DFT results

We ran r2SCAN+rVV10 on amorphous Ga30Ge30W20Zn20 oxide (remark: a learned potential made the glass) and found that its density ρ is 5.12 g/cc.

When C24H30CdN4O10S2 in C2, #5 is calculated with r2SCAN+rVV10, the G is 7.9 GPa, the Young modulus is 20.9 GPa, the ν is 0.32, the density ρ is 1.78 g/cc, the bulk modulus is 14.9 GPa and the elastic anisotropy index Aᵁ is 2.6.

When ordered MgSn0.5Si0.5P2 in I-4, #82 (temperature: 300) is calculated with DFT-HSE06, the lattice thermal conductivity along the most conductive direction at 300 K from the Boltzmann transport equation with HSE06 is 17.38 W/m·K, the orientation-averaged phonon thermal conductivity at 300 K excluding phonon-isotope scattering (BTE with the HSE06 hybrid functional) is 18.14 W/m·K, the four-phonon scattering rate normalized to the total rate for heat-carrying phonons at 300 K (BTE at the HSE06 level) is 5.8 %, the Λ50 at 300 K (phonon BTE, HSE06) is 227.6 nm, the lattice thermal conductivity along the a axis at 300 K from the Boltzmann transport equation with HSE06 is 17.38 W/m·K and the HSE06-BTE κl ∥ b at 300 K is 17.38 W/m·K.

When Zn-vacancy-assisted migration of Zn-site Ni in zincblende ZnS (-2 charge state, unpaired electrons: 2) is calculated with DFT-HSE06, the migration barrier for 3D diffusion is 1.20 eV and the max. ETS over solute jumps is 0.86 eV.

We ran DD-RSH-CAM on the V_O defect in PrInO3 (praseodymium indium oxide) in Pnma, #62 (Wyckoff position 8d at (0.2, 0.56, 0.69)) (remark: further charges may be stable; 4f levels left out) and found that its (2+/+) double donor level above the valence band is 3.41 eV, its (2+/+) double donor level below the conduction band is 1.83 eV, its (+/0) donor level above the valence band is 3.45 eV and its (+/0) donor level below the conduction band is 1.79 eV.

When the neutral Ca_Bi defect in Ca4PtBiO (calcium platinum bismuth oxide) in I4mm, #107 (35-atom simulation cell, with respect to the elemental phases) is calculated with vdW-DF2 (remark: doubtful: it includes the strain energy of another functional's geometry), the energy of formation is 4.9 eV.

We ran HSE06 + SOC on conduction electrons in CdSnGeAsP in P1, #1 and found that its max. power factor/τ (Seebeck magnitude ≥ 100 μV/K, T = 300 K) is 5.9 ×10¹⁰ W/(m K² s) and its max. power factor/τ (Seebeck magnitude ≥ 100 μV/K, T = 600 K) is 24 ×10¹⁰ W/(m K² s).

When K2CrOF5 in Cmcm, #63 is calculated with r2SCAN+U, the me*[100] is 48 m₀.

We ran DFT-r2SCAN on the Al_i defect in amorphous Al2HfO5 (averaged over sites, Fermi level at the valence band maximum, referenced to fcc Al) (remark: the same calculation in HSE06 failed its lab check; a learned potential made the glass) and found that its formation energy of the +3 charge state is -8.46 eV, its formation energy of the +2 charge state is -4.91 eV and its formation energy of the +1 charge state is -1.61 eV.

We ran DFT-r2SCAN on HfIrGa in Pnma and found that its heat of formation is -0.9 eV/atom.

We ran r2SCAN+rVV10 with HSE06 band edges on Pt(001) on Si3N4(10−10) (β-silicon nitride structure) and found that its n-SBH is 3.92 eV.

We ran DFT-r2SCAN on Y5PdS4 (yttrium palladium sulfide) in C2/m, #12 and found that its density of states at the Fermi level is 0.45 per eV per atom.

We ran PET-OMAD-S+D3(BJ) (machine-learned potential) on a sheet of SiSe in Cmc21 (1 layer) (remark: doubtful) and found that its cleavage energy is 0.5 J m⁻².

We ran DFT (LDA) on V4GaSi (vanadium gallium silicide) in P4/mmm, #123 and found that its atomic volume is 13 Å³/atom.

When CsMnBr3 (cesium manganese bromide) in P6_3/mmc, #194 is calculated with DFT-PBEsol (remark: not the ground state), the atomic volume is 32 Å³/atom. Measurements on CsMnBr3 (P63/mmc) find a volume of 32.76 Å³/atom (diffraction).

We ran WC on Cs2TlCl5 (cesium thallium chloride) in I4mm, #107 (uniaxially strained by -0.75% along [110]) and found that its theoretical Eg (direct) is 2.564 eV.

When La2Ni9Ga in Cmmm is calculated with DFT-r2SCAN, the Drude plasma energy ħΩ_p is 3.08 eV, the root-mean-square Fermi velocity is 2.73 ×10⁵ m/s, the ρ0λ product is 15.7 ×10⁻¹⁶ Ω m², the lowest free-carrier plasma energy is 2.98 eV, the max. plasma freq. is 3.26 eV and the ρλ along the most favorable axis is 14.8 ×10⁻¹⁶ Ω m².

We ran r2SCAN+rVV10 on C11H8FNO in P-1, #2 and found that its size of the N NMR quadrupolar coupling CQ is 1.97 MHz, its highest N NQR frequency is 1.74 MHz, its EFG tensor eigenvalue Vzz for F is 27.1 ×10²¹ V/m² and its η of the EFG at F is 0.19.

When Ba2Au2Sn intermetallic in Immm, #71 is calculated with DFT-PBEsol, the heat of formation is -0.7 eV/atom.

We ran DFT-HSE06 on ordered In0.25Ga0.75P in P3m1, #156 and found that its theoretical energy band gap is 1.7 eV.

When the Ga_Zn–Al_Zn pair in InGaZnO4 (indium gallium zinc oxide) in P2/m, #10 (ordered alloy phase) is calculated with DFT-HSE06, the binding energy (p-type limit, EF = Ev, > 0 is attractive) is -0.42 eV, the binding energy (EF = Ev + Eg/2, > 0 is attractive) is -0.42 eV, the binding energy (n-type limit, EF = Ec, > 0 is attractive) is -0.42 eV and the binding energy (neutral pair from neutral constituents, > 0 is attractive) is -0.42 eV.

When TaCoAu intermetallic in I4mm, #107 is calculated with DFT-r2SCAN, the density of states at the Fermi level is 0.19 per eV per atom.

When Ti3VN4 (titanium vanadium nitride) in Cmmm, #65 (-0.75% isotropic strain within the (001) plane) is calculated with GFN1-xTB (tight binding), the atomic volume is 8 Å³/atom.

When Os2NBr8 in C2/m is calculated with r2SCAN+rVV10, the E above hull is 23 meV/atom, the E_coh per atom is 3.26 eV/atom, the density ρ is 5.31 g/cc and the ΔHf (incl. SOC) is -0.182 eV/atom.

When KPd2O3 (potassium palladium oxide) in R-3m, #166 is calculated with DFT-HSE06, the atomic volume is 17 Å³/atom. Measurements on it find a volume of 16.66 Å³/atom (293 K, diffraction).

We ran DFT-r2SCAN on Zn4SSe3 in Pmm2 and found that its atomic volume is 22 Å³/atom.

We ran r2SCAN+rVV10 on CsNaCuAs in P21/m and found that its electron effective mass for density of states calculations is 0.38 m₀, its Nc at 300 K is 6e+18 per cm³, its splitting between the lowest and second-lowest conduction bands is 0.26 eV, its effective mass of a hole (m*h) is 1.1 m₀, its valence-band density-of-states effective mass is 1.1 m₀ and its Nv at 300 K is 3e+19 per cm³.

When MgB7 (magnesium boride) in Imma, #74 is calculated with DFT-r2SCAN, the average net Bader charge per Mg atom is 1.70 e and the average net Bader charge per B atom is -0.24 e.

We ran r2SCAN shifted to the HSE06 gap on Na2CaZrSi2O7F2 in P21/c and found that its long-wavelength index of refraction is 1.62, its electronic dielectric constant is 2.63, its 589 nm refractive index is 1.64, its double refraction at long wavelengths is 0.007, its optical anisotropy Δn (589 nm) is 0.008 and its Abbe no. is 58.

We ran DFT-HSE06 on Mg hopping between interstitial positions in diamond-cubic Si (+2 charge state) and found that its migration barrier for 3D diffusion is 1.07 eV.

When Y3Mg2VS8 in R-3m (at 600 K) is calculated with DFT-r2SCAN, the a-axis lattice thermal conductivity of a single 100 nm grain is 1.9 W/m·K, the lattice contribution to the thermal conductivity along b within one grain of size 100 nm is 1.9 W/m·K and the intragrain lattice thermal conductivity along c for a grain size of 100 nm is 1.7 W/m·K.

We ran r2SCAN with HSE06 band edges on the La_i defect in La2Zr2O7 (lanthanum zirconium oxide) in C2/m, #12 (remark: further charges may be stable) and found that its emission FWHM at 300 K for hole capture in charge state +2 is 0.55 eV.